Simulation summary

triclinic Ba3SrSi8O8N8 in P1, triclinic by DFT-r2SCAN → band center of the strongest IR absorption 924 cm-1, intensity of the strongest infrared line 3441 km/mol, infrared intensity sum 26015 km/mol, frequency of the highest polar LO mode 1088 cm-1
cubic Er3Pd8Sb4 in Fm-3m, cubic by DFT-r2SCAN → σ_abs/V for a small spherical nanoparticle in water at λ = 400–700 nm 18 μm²/μm³, σ_abs/V for a small spherical nanoparticle in water at λ = 700–1350 nm 7.1 μm²/μm³
two-layer Ni2PTe2 by r²SCAN+rVV10 (remark: this method failed a lab check: work of separation) → interlayer separation energy 0.365 J/m²
weberite-type Sm3TaO7 in C222_1, orthorhombic by DFT-r2SCAN → electron polaron coupling constant α 3.31, electron-polaron binding energy E_b 241 meV, Fröhlich polaron coupling constant for holes 3.98, E_bind of the hole polaron 294 meV, hole polaron effective mass 6.1 m₀, mean LO phonon frequency ω_LO 70 meV
rhombohedral La6CrO12 in R-3, rhombohedral by DFT-r2SCAN → computed E_g^dir 1.15 eV
tetragonal IrPd2Zn5 in I4/mmm, tetragonal by DFT-r2SCAN → DOS within ~0.2 eV of E_F 0.252 states/eV per atom
rhombohedral Ta2CSe2 in R-3m, rhombohedral by r²SCAN+rVV10 → shear modulus G 40.2 GPa, modulus of elasticity in tension 101 GPa, negative ratio of transverse to axial strain 0.26, volumetric mass density 10.1 g/cm^3, bulk modulus 49.8 GPa, universal elastic anisotropy (A_U) 10
alpha-MnAs in P63/mmc by HSEsol → volume per atom 18.0 Å³/atom [experimental value: MnAs (Pnma): volume = 16.73 Å³/atom (diffraction)]
Cu12Sb4S13 in I-43m by DFT-r2SCAN → unscreened free-electron (Drude) plasma energy 0.96 eV, lowest volume plasmon energy E_p 19.04 eV, total solar absorptance of an opaque surface 70 %, VLT (10 nm film) 48 %, interband ε_2 averaged over 800–2500 nm 3.6
rhombohedral Au2SnSb in R-3m, rhombohedral, +1.5% biaxial strain in the (11-20) plane by rMS-RPBEl → DOS within ~0.2 eV of E_F 0.452 states/eV per atom, ⟨v_F⟩ 10.09 10⁵ m/s
tetragonal Ga2GeTe in I-42d, tetragonal by r²SCANh → heat of formation -0.26 eV per atom
A15 Nb3Ga in Pm-3n by DFT-PBEsol → computed electronic band gap 0.00 eV [experimental value: band gap = 0 eV (A15, a metal, no gap)]
monoclinic KZn2Br5 in P2_1/m, monoclinic by r²SCAN+rVV10 → electron band mass 0.34 m₀
alpha-Mn2O3 in Pbca, orthorhombic by PBE0 → heat of formation -1.91 eV per atom [experimental value: formation enthalpy = -958 kJ/mol (orthorhombic)]
orthorhombic ScNiGa in Imma, orthorhombic by r²SCAN+rVV10 → DOS within ~0.4 eV of E_F 0.626 states/eV per atom
monoclinic BaFe2Nb2(PO4)6 in P2_1/c, monoclinic by r²SCAN+U → E(VB) − E(VB−1) in the spin channel of the valence-band maximum 0.01 eV